Simulation summary

LDA predicts that the (11-20) face of YH2Cl (space group P6/mmm) (7.6 Å film) has a calculated energy band gap of 1.50 eV.

HSE06 gives Ni3Sb(PO4)4 (space group Pm) a calculated energy band gap of 0.27 eV.

HSE06 gives the (010) face of NiVGe (space group P2_1/m) (10.1 Å film) a calculated energy band gap of 0.00 eV.

When unstrained V2O3 (C2/c) is measured, the band gap is 0.6 eV (at an unstated temperature). HSEsol predicts that corundum-type V2O3 (space group R-3c) (-2.4% biaxial strain in the (10-10) plane) (remark: doubtful) has a calculated energy band gap of 0.84 eV.

Experiment gives Ga0.2In0.8Sb (alloy, F-43m) a band gap of 0.23 eV (polycrystal, 300 K, electrical and optical). optB88-vdW gives In4GaSb5 (space group I-4) a calculated energy band gap of 0.00 eV.

HSE06 gives C16H20MnN6O8 (space group P-1) a calculated energy band gap of 2.81 eV.

DD-r2SCANH with spin-orbit coupling gives CuCd2GaTe4 (space group I-4) a calculated energy band gap of 1.14 eV.

In the lab, unstrained InN (zincblende, F-43m) shows a band gap of 0.61 eV (direct). optB88-vdW gives zinc-blende InN (-1.2% uniaxial strain along [111]) a calculated energy band gap of 0.00 eV.